formula  space group  system  theory  remark  result  expt.
Zr4NbNi4P4  I4/m  -  DFT (r2SCAN)  -  P 3p electron count per atom (filled states) 3.8; occupied P 3p band center relative to the Fermi level -4.79 eV  -
10H-ZnS  -  neutral V_Zn center, 2b site (1/3, 2/3, 0.1), Zn-rich conditions  DFT (r2SCAN)  -  ΔEf without atomic relaxation 4.79 eV  -
SrNiIn₄  #63  -  DFT (r2SCAN)  -  E_f -0.40 eV per atom  -
SrCN₂  #167  spin polarization neglected  DFT (r2SCAN)  -  cell volume per atom 17.4 A^3/atom  SrCN2 (R-3m): volume 17.12 Å³/atom (293 K, diffraction)
KTl₂PaI₈  #10  -  r2SCAN+rVV10  -  average QTAIM atomic volume of K 22.6 Å3; average QTAIM atomic volume of Tl 34.9 Å3; average QTAIM atomic volume of Pa 20.9 Å3; average QTAIM atomic volume of I 53.9 Å3  -
wurtzite CdS  -  using the r2SCAN-rVV10 relaxed structure  RPA  -  atomization energy per atom 2.66 eV per atom  cohesive energy 2.84 eV per atom (heats of formation)
HfZrO₄  #7  Y_Zr center, long-range-ordered alloy  hybrid DFT (HSE06)  the host may rearrange around Y_Zr(+1)  magnetic moment (q = +1) 2 μ_B  -
ternary skutterudite Ge₃Ir₂S₃  #148  V_Ir center, Wyck. 18f, x/a = 0.0, y/b = 0.5, z/c = 0.75  r2SCAN with HSE06 band edges  further charges may be stable  unpaired-spin count for q = 0 1; unpaired-spin count for q = -1 0.00; unpaired-spin count for q = -2 1; unpaired-spin count for q = -3 0.00  -
NbTe2  R-3m  -  r2SCAN+rVV10  -  degree of transport spin polarisation 5 %  -
La₄AlGa₃  #8  -  DFT (r2SCAN)  -  lowest ω_opt(Γ) (< 0 if imaginary) 67.71 1/cm  -
La₃ZrIn₁₂  #123  -  DFT (r2SCAN)  -  N(EF) 0.44 per eV per atom  -
K₅OBr₂Cl  #71  -  r2SCAN+rVV10 shifted to the HSE06 gap  -  theoretical onset–gap separation (E_onset − E_gap) 0.67 eV; lowest photon energy with direct absorption coefficient α_dir ≥ 10 μm⁻¹ 6.06 eV; direct contribution to the absorption coefficient at 589 nm 0.00 per μm; ideal solar conversion efficiency of a 0.5 micron thick PV cell without phonon-assisted absorption 4.1 %  -
ZnSiF₆  #163  -  r2SCAN + spin-orbit coupling  -  spin splitting of the valence band 0.00 meV; valence-band spin-splitting coefficient α 0.00 eV Å; conduction-band spin splitting 0.00 meV; conduction-band spin-splitting constant α 0.00 eV Å  -
La3Pd2Sn3  Cmcm  -  DFT (r2SCAN)  -  reflectance at 450 nm 44 %; reflectance at 550 nm 47 %; reflectance at 633 nm 49 %; reflectance at 650 nm 49 %  -
Ti₅FeSb₂  #140  -  DFT (r2SCAN)  -  electric field gradient Vzz at Fe 0.07 ×10²¹ V/m²; (Vxx − Vyy)/Vzz at the Fe site 0.00; electric field gradient Vzz at Sb 12.7 ×10²¹ V/m²; (Vxx − Vyy)/Vzz at the Sb site 0.93; unsigned quadrupole coupling constant (QCC) of Sb 167 MHz; highest Sb NQR frequency 44.7 MHz  -
Ca₄P₂Te  #227  -  r2SCAN+rVV10  -  F_vib(50 K) 32 meV per atom; F_vib(100 K) 28 meV per atom; F_vib(200 K) 9 meV per atom; F_vib(298 K) -21 meV per atom; F_vib(600 K) -155 meV per atom; F_vib(1000 K) -392 meV per atom  -
ScNiB₄ (010)  #55  top layer B, then B and Sc  DFT (r2SCAN)  -  perpendicular relaxation of the outermost boron atoms away from the slab's central plane -0.02 angstrom  -
RbFeO2  P42/mnm  -  r2SCAN+U  -  E_f -1.67 eV per atom  -
NaCuTeSe3  P21/m  -  r2SCAN+rVV10  -  occupied Se 4p band center relative to the Fermi level -3.41 eV  -
Sr₆Zn₅Ga  #65  -  DFT (r2SCAN)  -  shear modulus of elasticity 20.2 GPa; modulus of elasticity in tension 49.2 GPa; Poisson ratio 0.22; crystal density 4.35 g/cm^3; inverse volume compressibility 28.9 GPa; universal anisotropic index 0.25  -
ZnInGaTe₂S₂  #1  -  DFT (r2SCAN)  -  theoretical bandgap energy 1.54 eV  -
SmPt4In  F-43m  -  DFT (r2SCAN)  -  imaginary part of the dielectric constant due to interband transitions at 0.5 eV 64; imaginary part of the dielectric constant due to interband transitions at 0.75 eV 48; imaginary part of the dielectric constant due to interband transitions at 1 eV 26; imaginary part of the dielectric constant due to interband transitions at 1.25 eV 31; imaginary part of the dielectric constant due to interband transitions at 1.5 eV 25; imaginary part of the dielectric constant due to interband transitions at 2 eV 28  -
YVSb₃  #57  -  DFT (r2SCAN)  -  ρλ figure of merit along the worst transport axis 153 ×10⁻¹⁶ Ω m²  -
AgGe₂AsSe₆  #15  -  r2SCAN+rVV10  -  electric field gradient Vzz at As -9.86 ×10²¹ V/m²; (Vxx − Vyy)/Vzz at the As site 0.20; unsigned quadrupole coupling constant (QCC) of As 74.2 MHz; highest As NQR frequency 37.3 MHz  -